Calculated properties

When SrIn₂As₂ [P2/m, monoclinic] is calculated with r²SCAN+rVV10, the distance to the convex hull is 13 meV per atom, the cohesive energy (E_coh) is 3.46 eV/atom and the crystal density is 5.57 g cm⁻³.
We ran SevenNet-0 (machine-learned potential) on CaZnSn [P6₃/mmc, hexagonal] and found that its mean atomic volume is 25.0 Å^3/atom. When CaZnSn (P63mc) is measured, the volume is 23.86 Å³/atom (diffraction).
When Y₄SiSbTe₂ [P2/m, monoclinic] is calculated with r²SCAN+rVV10, the per-atom electron population of the occupied Y(4d) states is 2.0, the occupied Y 4d band center relative to the Fermi level is -3.03 eV, the per-atom electron population of the occupied Si(3p) states is 3.3, the occupied Si 3p band center relative to the Fermi level is -1.90 eV, the per-atom electron population of the occupied Sb(5s) states is 1.5 and the occupied Sb 5s band center relative to the Fermi level is -9.83 eV.
When UNiIr2 [P4/mmm] is calculated with DFT (r2SCAN), the mean atomic volume is 15.6 Å^3/atom.
We ran DFT (r2SCAN) on Rh₃PdPt₄ [I4/mmm, tetragonal] and found that its ħω_p (intraband, unscreened) is 6.56 eV, its smallest principal Drude plasma energy ħω_p is 5.92 eV, its plasmonic quality factor −ε1/ε2 at 633 nm is 0.95, its solar absorptivity of the opaque material is 20 %, its visible light transmission (VLT) through a 10 nm film is 14 % and its spectral extent of optical hyperbolicity is 0.00 eV.
We ran hybrid DFT (HSE06) on the La–Si complex (La_{Zr}–Si_{Hf}) in ordered Hf₀.₅Zr₀.₅O₂ [Pc, monoclinic] (compositionally ordered alloy) (remark: the host may rearrange around La_Zr–Si_Hf(+1)) and found that its total magnetisation (charge state +1) is 2 μ_B.
We ran r²SCAN with HSE06 band edges on a Ga monovacancy in zinc gallate spinel and found that its number of unpaired electrons in the -2 charge state is 1 and its number of unpaired electrons in the -3 charge state is 0.00.
We ran RPBE on the (103) CaNi₂Si₂ surface [I4/mmm, tetragonal] and found that its ΔE_H (RPBE) is -0.18 eV, its ΔE_N (RPBE) is -0.22 eV and its ΔE_H* − ΔE_N* (RPBE) is 0.04 eV.
When Zn5Se3Te2 [R3m] is calculated with DFT (r2SCAN), the lowest zone-centre optic mode frequency (negative when imaginary) is 32.91 cm-1, the orientation-averaged phonon thermal conductivity at 300 K is 10.01 W/(m·K), the κL perpendicular to c at 300 K is 10.96 W/(m·K) and the direction-averaged lattice contribution to the thermal conductivity at 300 K with every element isotopically pure is 10.47 W/(m·K).
We ran G0W0+BSE on C₁₂H₁₄Cl₂N₂O₈ [P-1, triclinic] and found that its lowest direct exciton binding energy is 1.171 eV and its refractive index n at 589 nm with electron-hole interaction is 1.635.
We ran r²SCAN + spin-orbit coupling on electrons in ZnBeTe₂ [I-42d, tetragonal] and found that its thermoelectric power at 900 K and a carrier density of 1e+18 cm⁻³ is -666 μV K⁻¹, its thermoelectric power at 900 K and a carrier density of 1e+19 cm⁻³ is -469 μV K⁻¹, its thermoelectric power at 900 K and a carrier density of 1e+20 cm⁻³ is -284 μV K⁻¹ and its thermoelectric power at 900 K and a carrier density of 1e+21 cm⁻³ is -146 μV K⁻¹.
We ran DFT (r2SCAN) on YSc8 [I4/mmm] and found that its interband contribution to ε2 at 0.5 eV is 34, its interband contribution to ε2 at 0.75 eV is 32, its interband contribution to ε2 at 1 eV is 27, its interband contribution to ε2 at 1.25 eV is 25, its interband contribution to ε2 at 1.5 eV is 18 and its interband contribution to ε2 at 2 eV is 11.
We ran DFT (r2SCAN) on NaBa₂AgBr₆ [R3, rhombohedral] (external pressure of 1 GPa) and found that its cell length a is 7.789 Å, its unit cell dimension c is 18.68 Å, its crystal density is 4.493 g cm⁻³, its average nearest-neighbor distance ⟨dNN⟩ is 2.888 Å, its d_min(Ag–first shell) is 2.801 Å and its maximum distance from Ag to its first-shell neighbors is 2.898 Å.
When zinc titanium nitride [I-42d, tetragonal] is calculated with DFT (r2SCAN), the lowest zone-centre optic mode frequency (negative when imaginary) is 158.1 cm-1, the average high-frequency dielectric constant is 7.404, the n∞ (orientational average) is 2.721 and the birefringence (ne − no) is 0.094.
We ran DFT (r2SCAN) on SrIr2Al2 [P4/nmm] and found that its small-sphere absorption in water over the 400–700 nm range is 15 μm²/μm³ and its small-sphere absorption in water over the 700–1350 nm range is 5.8 μm²/μm³.
When Rb₂NpI₄Cl₂ [C2/m, monoclinic] is calculated with r²SCAN+U, the Vzz at the Rb nucleus is -1.12 ×10²¹ V/m², the asymmetry parameter η of the Rb EFG tensor is 0.62, the absolute value of eQV_zz/h at the rubidium nucleus is 3.63 MHz, the maximum rubidium nuclear quadrupole resonance (NQR) frequency is 1.93 MHz, the Vzz at the I nucleus is 17.4 ×10²¹ V/m² and the asymmetry parameter η of the I EFG tensor is 0.45.
We ran r²SCAN+rVV10 on arsenic-tellurium-selenium glass (42 at.% As, 39 at.% Te and 19 at.% Se) (remark: a learned potential made the glass) and found that its ε∞ is 15.1 and its static relative permittivity is 23.6.
When NiIr₂F₈ [C2/m, monoclinic] is calculated with r²SCAN+U, the net spin moment is 0.00 Bohr magnetons per atom.
We ran r²SCAN+U on NiPdF₅ [P-1, triclinic] and found that its shortest Ni–F distance is 1.94 Å and its shortest Pd–F distance is 1.94 Å.
When Cr substituting for Mo (15-fold site) in Mo4Ni3 [Cmmm] (1 in 16) is calculated with DFT (r2SCAN), the spin polarization P close to the Fermi level is -0.17 %, the total spin magnetic moment of the cell is 8.836 μ_B and the largest atomic spin magnetic moment is 3.020 μ_B.
When RuRh₂In₄ [I4/mmm, tetragonal] is calculated with DFT (r2SCAN), the electronic DOS at the Fermi energy is 0.43 per eV per atom.
When C16H12N4O2S [P-1] is calculated with r²SCAN+rVV10, the distance to the convex hull is 375 meV per atom, the cohesive energy (E_coh) is 5.07 eV/atom and the crystal density is 1.54 g cm⁻³.
When FeBi₂F₈ [C2/m, monoclinic] is calculated with PBEsol+DMFT, the largest persistent d-electron local moment in the paramagnet is 3.914 μ_B and the largest instantaneous d-shell magnetic moment is 3.925 μ_B.
We ran DFT (r2SCAN) on a Hf/ZnTe(001) Schottky contact and found that its interfacial energy σ is 0.162 J/m².
We ran DFT (PBEsol) on a neutral Ga monovacancy (site 3 of 5) in Ba₂Ga₇Sn [P-4m2, tetragonal] (30-site supercell, all Δμ = 0 relative to the elemental phases) and found that its E_f is 0.73 eV.
When Fm-3m Pt(100) on P4/nmm LaOBr(001) is calculated with r²SCAN+rVV10 (remark: this method failed a lab check: work of separation), the W_sep is 0.603 J/m².
We ran DFT (r2SCAN) on Co₂NiGe₂ [R3m, rhombohedral] (external pressure of 12 GPa) and found that its lowest zone-centre optic mode frequency (negative when imaginary) is 152.2 cm-1.
We ran r²SCAN+rVV10 on Ca2EuP2 [P-3m1] and found that its computed band-gap energy is 0.00 eV.
We ran hybrid DFT (HSE06) on a Cd monovacancy in Mg₂CdO₃ [P-3m1, trigonal] (remark: further charges may be stable) and found that its trap level Et − Ev (2+/1−) is 0.68 eV, its trap depth Ec − Et (2+/1−) is 2.96 eV, its trap level Et − Ev (1−/2−) is 0.77 eV and its trap depth Ec − Et (1−/2−) is 2.87 eV.
When RbAgCdCl₄ [P2₁/m, monoclinic] is calculated with r²SCAN+rVV10, the energy spacing of the two uppermost valence bands is 0.28 eV.
We ran DFT (r2SCAN) on V₃Ga₂N [P4₁32, cubic] and found that its lattice vibrational free energy at 50 K is 51 meV per atom, its lattice vibrational free energy at 100 K is 50 meV per atom, its lattice vibrational free energy at 200 K is 39 meV per atom, its lattice vibrational free energy at 298 K is 20 meV per atom, its lattice vibrational free energy at 600 K is -79 meV per atom and its lattice vibrational free energy at 1000 K is -267 meV per atom.
We ran GFN1-xTB (tight binding) on Cu₇Ag [Fm-3m, cubic] and found that its vL (polycrystal) is 3.773 km/s, its shear sound speed (polycrystalline) is 1.687 km/s and its Debye temperature ΘD from the average sound velocity is 232.0 K.